First-principles data

## Ga2SeS [P-6m2], biaxial ε∥ = -1.5%, (0001) plane
PET-OMat-S+D3(BJ) (machine-learned potential) results
min. optical phonon freq. at Γ (imag. as negative): 21.23 cm-1

## sodium copper oxide (Na2CuO2) [I4/mmm]
SevenNet-l3i5 (machine-learned potential) results
elastic constant C44: 16.04 GPa
isotropic Poisson ratio (VRH): 0.276
aggregate compressional wave velocity VP: 4.745 km s⁻¹
polycrystalline shear wave velocity: 2.639 km s⁻¹
Debye temperature derived from elastic moduli: 359.2 K

## manganese indium gallium oxide (MnIn2GaO6) [P-6m2]
r2SCAN results
formation energy with respect to competing phases: 24 meV atom⁻¹
DOS at EF: 0.03 per eV per atom

## lanthanum yttrium ruthenium silicide (LaYRu3Si3) [P4/nmm]
r2SCAN results
formation energy per atom: -0.92 eV/atom

## Al2SnO(BO3)2 [R-3]
r2SCAN results
optical permittivity ε_opt: 2.90

## SiGe [Pm], Ga(Si) (next to 4 Ge), 1 in every 16 substituted
PBE results
theoretical gap between the highest occupied and lowest unoccupied levels: 0.000 eV
theoretical maximum gap around the Fermi energy: 0.202 eV
experiment: Si0.5Ge0.5 (alloy, amorphous): optical gap = 1.45 eV (film, hydrogenated a-Si,Ge:H, about 50 at.% Ge, glow discharge, Tauc plot)

## SrZnGe2O6 [Cm]
HSE06 results
theoretical Eg^dir: 4.99 eV
crystal density: 5.12 g cm⁻³

## PbSb2O6-type MnSb2O6, double counting: following, kelvin: 600
PBEsol+DMFT at 600 K results
magnetic-ion share of the DMFT DOS at the gap edge where that share is smaller (0 if gapless or if a wide band sets the gap): 0.0 %
DMFT lasting moment m averaged over the Mn sites: 4.9 Bohr magnetons

## LiGaGe2Se6 [Cc]
PBE results
crystal density: 3.91 g cm⁻³
formation energy with respect to competing phases: 21 meV atom⁻¹
cohesion energy: 3.25 eV/atom
experiment: LiGaGe2Se6 (orthorhombic, Fdd2): density = 4.384 g/cm³ (93 K, X-ray density)

## yttrium gallium nitride (Y3GaN4) [P-4m2]
PBEsol results
crystal density: 5.080 g cm⁻³
average nearest-neighbor distance: 2.162 Å
cell parameter a: 3.601 Å
c: 9.895 Å
mean Y-site bond distance (CN = 4): 2.241 Å

## orthorhombic MoB, (1 1 1) face
RPBE results
H adsorption energy (RPBE): -0.21 eV

## La3P2I [Immm]
r2SCAN results
intrinsic resistivity at 300 K: 26.7 uOhm cm

## rubidium uranium zirconium oxide (Rb2UZrO6) [Fm-3m]
LDA results
remark: without LO-TO splitting
maximum zone-center phonon frequency (no LO-TO splitting): 821 cm-1

## Hf2Se3S3, atomically thin sheet
PBE+SOC results
remark: doubtful
IP: 5.64 eV

## zirconium phosphide (ZrP2) [P6/mmm]
PBEsol results
density of electronic states g(E) within roughly 0.2 eV on either side of the Fermi level: 0.601 states/eV per atom
⟨vF⟩: 7.112 10⁵ m/s
ħω_p (directional average): 8.092 eV
free-carrier plasma energy in the ab plane: 8.683 eV
Drude ħω_p (c-axis component): 6.757 eV
directionally averaged resistivity–mean free path product: 6.622 10⁻¹⁶ Ω m²

## zirconium sulfide (ZrS) [P-6m2], with the lattice vectors of TiS
PET-OMAD-S (machine-learned potential) results
min. optical phonon freq. at Γ (imag. as negative): 448.4 cm-1

## Hf3ZrCN3 [I4mm]
r2SCAN results
density of electronic states g(E) within roughly 0.2 eV on either side of the Fermi level: 0.257 states/eV per atom

## tetragonal BiOBr [P4/nmm]
HSE06 results
formation energy per atom: -1.11 eV/atom
experiment: formation enthalpy = -297 kJ/mol

## LiTmAu2 intermetallic [Fm-3m]
PBE results
remark: 4f moments left out
magnetic moment: 0.00 Bohr magnetons per atom

## KNa2Li(SO4)2 [P3]
r2SCAN, of the electrons alone, at long wavelengths results
real part of the refractive index: 1.508
optical anisotropy Δn: 0.005

## rock-salt ScAs [Fm-3m], biaxial ε∥ = +1.2%, (001) plane
PBEsol results
volume: 20.2 Å³ per atom
experiment: unstrained ScAs (Fm-3m): volume = 20.39 Å³/atom (diffraction)

## Ba3PtPo2 [P-3m1]
r2SCAN+rVV10 results
formation energy per atom: -1.43 eV/atom

## NaLi2P [P63/mmc]
HSE06 results
theoretical energy gap: 1.95 eV

## Zr2CSb [P63/mmc]
r2SCAN results
volume: 18.0 Å³ per atom

## BaPd2Sn2 [P4/nmm]
PBEsol results
crystal density: 8.22 g cm⁻³
DOS at EF: 0.58 per eV per atom

## Ti2SbS [P63/mmc]
r2SCAN results
crystal density: 5.84 g cm⁻³
cohesion energy: 4.79 eV/atom
DOS at EF: 0.54 per eV per atom

## thorium arsenide (Th3As4) [I-43d]
r2SCAN results
magnetic moment: 0.00 Bohr magnetons per atom

## potassium tin bromide (KSn2Br5) [I4/mcm]
r2SCAN+rVV10 results
crystal density: 4.56 g cm⁻³
formation energy with respect to competing phases: -15 meV atom⁻¹
cohesion energy: 3.05 eV/atom

## indium iodide (InI) [Cmcm]
PBE0 results
theoretical energy gap: 1.92 eV

## Ba2AgTeO6 [I4/m]
r2SCAN results
magnetic moment: 0.00 Bohr magnetons per atom

## rock-salt RbF [Fm-3m]
r2SCAN results
arithmetic mean of the Voigt and Reuss shear moduli: 13.83 GPa
aggregate Young's modulus Y (VRH): 36.28 GPa
elastic constant C11: 70.01 GPa
elastic constant C12: 13.05 GPa
isotropic Poisson ratio (VRH): 0.311
experiment: shear modulus = 13 GPa (rocksalt), Young's modulus = 33.35 GPa (NaCl structure, polycrystal, 298 K, Voigt-Reuss-Hill average of single-crystal constants, from single-crystal elastic constants), C11 = 55.2 GPa (NaCl type, single crystal, 298 K), C12 = 14 GPa (295 K), Poisson's ratio = 0.299 (rock salt, 295 K, Hill average of single-crystal constants, ultrasonic pulse)

## PbSrTi2O6 [P4/mmm]
PBE results
volume: 12.3 Å³ per atom